- Se (Pm-3m): PBEsol volume 21.7 Å³/atom [experiment: Se (P21/c): volume = 30.13 Å³/atom (diffraction)]
- Co2IrSb6 (P-31m): r2SCAN absorption of a small sphere in water (400 to 700 nm) 8.0 μm²/μm³, absorption of a small sphere in water (700 to 1350 nm) 5.0 μm²/μm³
- ScCu2Zn9 (P6/mmm): r2SCAN volume 14.4 Å³/atom
- ScNi2Ag (P4/mmm), substitutional hafnium on the scandium site, 1/8 substitution: PBEsol substitution energy 0.50 eV